Computed values

Crystal & Space group & Method & Theoretical band gap [eV] & measured \\
\hline
Cs2AgBiCl6 double perovskite & Fm-3m & GW (G0W0 from r2SCAN) & 3.5 & band gap = 2.77 eV (elpasolite (double perovskite), powder, indirect) \\
Rh$_2$CuPb & Fm$\bar{3}$m, #225 & rMS-RPBEl & 0.0 & - \\
BeO & P63/m & sX-LDA & 7.9 & BeO (wurtzite, P63mc): band gap = 10.6 eV \\
Ba$_4$As & Pm$\bar{3}$m, #221 & HSE06 & 0.0 & - \\
Sr2AmTaO6 & P21/c & HSE06 & 3.0 & - \\
Cs$_2$Mg$_2$Po$_3$ & C2/m, #12 & r2SCAN+rVV10 & 1.3 & - \\
ScFeO3 & R-3c & rSCAN & 0.2 & - \\
SeO$_2$ & Pmc2$_1$, #26 & PBE0 & 5.9 & - \\
Sc$_3$TeS & P2$_1$/m, #11 & r2SCAN & 0.0 & - \\
Zn$_5$Ga$_{12}$Al$_2$ & C2/m, #12 & HSE06 & 0.0 & - \\
Ag3Sn & Fm-3m & r2SCAN & 0.0 & Ag3Sn (Pmmn): band gap = 0 eV (a metal, no gap) \\
Ba$_2$HOI & C2/m, #12 & r2SCAN+rVV10 & 3.2 & - \\